First-principles data

According to a dielectric-dependent hybrid + spin-orbit coupling, the SrxPb1−xZrO3 (x = 0.5)/BaSnxTi1−xO3 (x = 0.5) interface on PbZrO3(001) has a VBO (Sr0.5Pb0.5ZrO3 relative to BaSn0.5Ti0.5O3) of 0.815 eV, a computed band gap Eg of Sr0.5Pb0.5ZrO3 of 4.336 eV and a computed band gap Eg of BaSn0.5Ti0.5O3 of 4.548 eV. At the DFT-r2SCAN level, intermetallic SrCa2Pd2Pt7 (space group R-3m, rhombohedral) shows a density of electronic states at εF of 0.48 per eV per atom. According to r2SCAN+rVV10, a film of rhombohedral CuRhO2(01-12) on tetragonal ZnAl2Te4(001), lattice match 3 has a work of separation W_sep of 1.08 J/m2, a minimum distance across the interface d_min of 1.78 Å and an interface dipole (ID) of -0.402 eV. According to r2SCAN + spin-orbit coupling, holes in SrMgCr2O8 (space group P-3m1) has a thermopower S with 1e+18 carriers/cm³ at 900 K of 763 μV/K, a thermopower S with 1e+19 carriers/cm³ at 900 K of 565 μV/K, a thermopower S with 1e+20 carriers/cm³ at 900 K of 368 μV/K and a thermopower S with 1e+21 carriers/cm³ at 900 K of 181 μV/K. According to DFT-r2SCAN, the tin phosphide Sn3P4 (space group C2/m, monoclinic) has a density of electronic states at εF of 0.27 per eV per atom. According to DD-r2SCANH, 2H-MoTe2 (space group P63/mmc) (+2% uniaxial strain along [0001]) has a computed Eg^dir of 1.404 eV. In experiments on unstrained MoTe2 (P63/mmc), the smallest direct gap is 1.03 eV (room-temperature photoluminescence). At the DFT-PBEsol level, intermetallic V3NbMn4 (space group Pmmm, orthorhombic) shows a formation energy per atom of -0.25 eV/atom. According to DFT-r2SCAN, intermetallic Hf2IrPd (space group C2/m, monoclinic) has a ρλ along the worst axis of 19.2 ×10⁻¹⁶ Ω m². According to r2SCAN+U, the iron molybdenum oxide Fe2MoO6 (space group C222, orthorhombic) has a density of 4.86 g/cm3 and an energy relative to competing phases of 105 meV per atom. According to r2SCAN+U, V2OF5 (space group P1, triclinic) has an energy above the hull (EAH) of 1 meV per atom and a density of 3.52 g/cm3. At the DFT-r2SCAN level, the silver vanadium oxide AgV2O6 (space group C2/c, monoclinic) shows a formation energy per atom of -1.94 eV/atom. At the HSEsol level, SiC (silicon carbide) (space group P3m1, trigonal) ((11-20) biaxial strain, ε∥ = +3%, ε⊥ = 0) shows a computed bandgap energy of 2.35 eV. In experiments on unstrained SiC (α, P63mc), the band gap is 3.0 eV (300 K). At the PET-OMat-S (machine-learned potential) level, the lanthanum aluminum tantalum oxide LaAlTa2O8 (space group Imm2, orthorhombic) shows a frequency of the lowest Γ-point optical mode (negative values denote imaginary frequencies) of 33.61 cm^-1. According to SevenNet-0 (machine-learned potential), a (010) slab of ZrTiO4 (zirconium titanate) (space group P2/c, monoclinic) (t_film = 15.4 Å) has a specific surface energy of 0.54 J/m2. At the DFT-r2SCAN level, Lu3BC3 (space group Cmcm, orthorhombic) shows an a-axis resistivity at 300 K of 47 μΩ·cm, a b-axis resistivity at 300 K of 49 μΩ·cm and a ρ (I ∥ c) at 300 K of 42 μΩ·cm. According to r2SCAN+rVV10, hafnium lanthanum silicon oxide glass (La/(Hf+La+Si) = 0.37, Si/(Hf+La+Si) = 0.07) (remark: a learned potential made the glass; this method failed its lab check; its conductivities tend to be low) has a thermal conductivity (Allen-Feldman, 600 K) of 0.835 W/m·K. At the DFT-r2SCAN level, intermetallic LaMg2Ir2 (space group I4/mmm, tetragonal) shows a computed band gap including spin-orbit coupling of 0.00 eV. At the DFT-r2SCAN level, Cr2GaC (chromium gallium carbide) (space group P6_3/mmc, hexagonal) shows a magnetization M of 0.00 μ_B/atom. At the r2SCAN+rVV10 with HSE06 band edges level, H_i in strontium bismuth nitride Sr3BiN (space group Pm-3m, cubic) (at the chemical potential limit most favorable to the defect) shows an energy of defect formation with the Fermi level at the gap centre of 0.11 eV. At the DFT-r2SCAN level, intermetallic BaAg2 (space group I4_1/amd, tetragonal) shows an optical absorption per unit volume of a small spherical particle in water between 400 and 700 nm of 41 μm²/μm³ and an optical absorption per unit volume of a small spherical particle in water between 700 and 1350 nm of 6.0 μm²/μm³. At the r2SCAN+rVV10 level, monoclinic cesium tin chloride(001) surface (top layer Cl, then Sn, from the bulk band edges) shows a surface electron affinity (EA) of 3.11 eV. In the lab, CsSnCl3 (Pm-3m) shows a surface electron affinity of 3.47 eV (film, IPES aligned with DFT DOS). At the DFT-HSE06 level, K_i in α-quartz silica (space group P3_221, trigonal) (remark: the host may rearrange around K_i(-1); shallow levels aren't counted) shows a lowest stable charge state q_min of -1 e. According to r2SCAN+rVV10, SrTeCl6 (space group R-3) has an EFG tensor eigenvalue Vzz for Sr of 0.162 ×10²¹ V/m², a η of the EFG at Sr of 0.00, a modulus of the strontium nuclear quadrupole coupling e²Qq/h of 1.19 MHz, a position of the highest-frequency peak in the strontium NQR spectrum of 0.199 MHz, an EFG tensor eigenvalue Vzz for Te of -0.77 ×10²¹ V/m² and a η of the EFG at Te of 0.00. According to r2SCAN+rVV10, the nickel vanadium sulfide NiV2S6 (space group C2/m, monoclinic) has a reflection dip wavelength λ_dip of 520 nm and a reflectance at the dip of 37 %.